Calculated properties

formula; space group; system; theory; remark; result; experiment
CsCl-type CoFe; -; -; DFT-PBE; -; net magnetic moment 2.3 μB per atom; saturation moment per atom = 2.35 μB (CsCl type (B2), atomically ordered)
platinum disulfide; P-3m1; ultrathin sheet, 1 layer thick; PBE+D3(BJ); -; cleavage energy 0.6 J/m²; -
LiKTe; P4/nmm; -; DFT-PBEsol; -; "shear modulus (Hill average) 12.68 GPa; Young's modulus (Hill average) 31.72 GPa; elastic constant C11 42.48 GPa; elastic constant C12 8.34 GPa; elastic constant C13 14.45 GPa; elastic constant C33 31.72 GPa"; -
CrAuSe₄; P2/m; -; DFT-HSE06; -; computed band gap 0.6 eV; -
MgSiCSe; R3m; -; DFT-PBEsol; without LO-TO splitting; highest zone-center phonon frequency 989 cm⁻¹; -
vanadium antimonate; Cc; -; DFT-r2SCAN; -; "density 5.26 g/cm³; cohesive energy 5.14 eV/atom"; VSbO4 (P42/mnm): density = 5980 kg/m³, or 5.98 g/cm³
Ga₈In₂Tl₂Cu₃; I4/mmm; -; r2SCAN with the coupling to phonons; -; Sommerfeld coefficient γ in r2SCAN 23.11 mJ/(mol K²); -
CdLa₂O₂Se₂; P4₂/nmc; -; r2SCAN+rVV10; -; share of O p in the valence edge 7 %; -
nickel monoboride; Cmcm; +3% biaxial strain parallel to (001); rev-vdW-DF2; -; "density of states within about 0.2 eV of the Fermi level 0.315 states/eV per atom; mean Fermi velocity 4.216 10⁵ m/s; energy relative to the unstrained cell 18.17 meV/atom; mean in-plane stress, positive in tension 11.71 GPa"; -
Bi₂Ag₂Ba; P4/nmm; species: O2; DFT-r2SCAN; -; "energy given off on taking up O2 6.66 eV per molecule; mass that the first step takes up as O2 0.7 %"; -
ordered Ga₀.₂₅Sc₀.₂₅In₀.₅N; I-4m2; -; DFT-r2SCAN; -; volume 12 Å³ per atom; -
30-nm-thick Ba-doped Ga₂₅In₁₁N₃₆; -; -; HSE06 multiphonon and radiative capture coefficients in Shockley-Read-Hall statistics; -; log10 of the SRH lifetime -7.30 s; -
MgBaS₂; R-3m; -; r2SCAN+rVV10; -; formation energy -1.9 eV per atom; -
cubic barium fluoride; -; -; DFT-r2SCAN; -; volume 20 Å³ per atom; volume = 19.86 Å³/atom (diffraction)
PtPdBr₄; R3m; -; HSE06+D3; -; "computed least direct gap 2.36 eV; computed band gap with spin-orbit coupling 2.06 eV; density 6.63 g/cm³; energy above competing phases 21 meV/atom"; -
Rh₂CuO₆; Pnnm; spin-restricted; DFT-r2SCAN; -; "density 6.73 g/cm³; cohesive energy 4.26 eV/atom; states at Fermi level 0.795 per eV per atom"; -
PSOF7; P1; -; DFT-r2SCAN; -; net magnetic moment 0.0 μB per atom; -
tantalum monosulfide; P-6m2; -; isotropic Eliashberg theory in PBEsol; -; superconducting temperature by isotropic Eliashberg theory 7.2 K; -
SnPdYLi; F-43m; -; r2SCAN+rVV10; -; formation energy -0.9 eV per atom; -
ClF5; Pnma; no spin; DFT-r2SCAN; -; "density 2.51 g/cm³; cohesive energy 1.61 eV/atom"; -
GaNbO4; P2/c; -; PBEsol, fully quasi-harmonic; -; mean linear thermal expansion at 300 K in the full quasi-harmonic approximation by PBEsol 5.8 10⁻⁶/K; -
CoNbB₂; Pnma; spin-restricted; DFT-r2SCAN; -; "shear modulus 185 GPa; Young's modulus 460 GPa"; -
MgTiWB6; R3m; -; DFT-PBE; -; "density 6.78 g/cm³; energy above competing phases -64 meV/atom; cohesive energy 6.43 eV/atom; states at Fermi level 0.09 per eV per atom"; -
LiYSn; P63mc; -; r2SCAN+rVV10; -; computed band gap 0.0 eV; -
BeCeB; P-62m; -; DFT-r2SCAN; -; formation energy 0.1 eV per atom; -
rock-salt yttrium monoselenide; -; -1% biaxial strain parallel to (001); PET-MAD-S 1.6 (machine-learned potential); -; volume 23 Å³ per atom; unstrained YSe (Fm-3m): volume = 23.76 Å³/atom (diffraction)
matlockite-type BaFI; P4/nmm; -; DFT-PBE; -; volume 30 Å³ per atom; volume = 28.74 Å³/atom (diffraction)
ordered BeSe₀.₇₅S₀.₂₅; P-43m; -; PET-OMAD-S (machine-learned potential); -; "transverse speed of sound in a polycrystal 3.720 km/s; elastic Debye temperature 484.6 K"; -
Cd₂LiBr₂Cl₃; P3m1; -; r2SCAN+D4; -; volume 26 Å³ per atom; -
C₂ON₂; Cmcm; -; r2SCAN+rVV10; -; volume 11 Å³ per atom; -
PbAgLa₂Si₂; Imm2; -; MACE-MPA-0 (machine-learned potential); -; lowest optical phonon at the zone centre (negative if imaginary) -58.88 cm⁻¹; -
ZnLi₃SbO₅; Cm; -; DFT-r2SCAN; -; volume 10 Å³ per atom; -